DFT results

formula & symmetry & case & theory & remark & result & measured \\
\hline
tetragonal ordered Sn$_{0.625}$Ge$_{0.375}$O & P4mm, #99 & biaxially strained by +1.2% in the (001) plane & rev-vdW-DF2 & - & atomic volume 17 Å3/atom & - \\
zinc-blende lead monosulfide & - & - & LDA & - & atomic volume 35 Å3/atom & PbS (Fm-3m): volume = 26.06 Å³/atom (250 K, diffraction) \\
monoclinic MnBaKCl$_{5}$ & C2/c, #15 & - & r2SCAN+U+rVV10 shifted to the HSE06 gap & - & n(589 nm) at 6° from the a axis 1.61; refractive index at 589 nm nearly normal to the ab plane 1.62; refractive index n along [010] at λ = 589 nm 1.63 & - \\
Mn2CSb & P63/mmc & - & OFR2 & - & DOS within ~0.2 eV of E$_{F}$ 0.481 states/eV per atom; spin polarization near the Fermi level -16.49 %; largest on-site spin moment 2.486 μB & - \\
rhombohedral AlZnAsTe & R3m, #160 & - & PBEsol & - & elastic modulus C$_{13}$ 32.90 GPa; elastic modulus C$_{33}$ 115.3 GPa; elastic modulus C$_{44}$ 26.82 GPa; Poisson's ratio (Hill) 0.280; aggregate compressional wave velocity V$_{P}$ 4.577 km s⁻¹; v$_{t}$ (polycrystal) 2.528 km s⁻¹ & - \\
Na25ZrNb7O32 & P1 & - & r2SCAN & - & bulk modulus K 74 GPa & - \\
CaAgScF6 & P42nm & holes & r2SCAN + SOC & The holes are so heavy that they may hop rather than move in bands, which the calculation assumes & maximum PF/τ at 300 K 16 ×10¹⁰ W/(m K² s); maximum PF/τ at 600 K 12 ×10¹⁰ W/(m K² s); maximum PF/τ at 900 K 9.2 ×10¹⁰ W/(m K² s) & - \\
trigonal ZnSr$_{3}$Ge$_{2}$O$_{8}$ & P$\bar{3}$m1, #164 & - & r2SCAN & - & shortest Ge–O bond length 1.71 angstrom; shortest Zn–O bond length 2.08 angstrom; shortest Sr–O bond length 2.29 angstrom & - \\
orthorhombic BeSiAs$_{2}$ & Pna2$_{1}$, #33 & - & a fit to the RPA's screening (on r2SCAN's bands) & - & screening parameter μ 1.24 Å⁻¹ & - \\
orthorhombic PdNiSrO$_{4}$ & Imma, #74 & - & HSE06 & - & largest unsigned sphere-projected magnetic moment among nickel sites 1.71 μB & - \\
tetragonal ZnBaPF & P4/nmm, #129 & - & r2SCAN + SOC & The undoped crystal's own electrons and holes change the coefficient by 10 μV/K or more up to 10¹⁸ per cm³ at 600 K and up to 10¹⁹ at 900 K, and the second set's often at heavier doping and lower temperature too. Those values hang on the gap, and on giving electrons and holes the same relaxation time. r2SCAN usually makes a gap too narrow. HSE06 gives these bands a gap of 1.19 eV & intrinsic electron or hole concentration at 600 K 7.3e+16 cm^-3; intrinsic electron or hole concentration at 900 K 1.3e+18 cm^-3 & - \\
CuTi4S8 & F-43m & - & r2SCAN & metallic, and in good metals electrons carry most of the heat & electron thermal conductivity k$_{e}$ at 300 K (WF law) 5.6 W/(m K); ratio of bulk to shear moduli (K/G) 2.06; speed of sound (longitudinal) 5.95 km s⁻¹; shear sound velocity 3.23 km s⁻¹; mean acoustic wave velocity 3.61 km s⁻¹; Debye temperature T$_{D}$ 404 K; minimum lattice thermal conductivity κ$_{min}$ 0.98 W/(m K) & - \\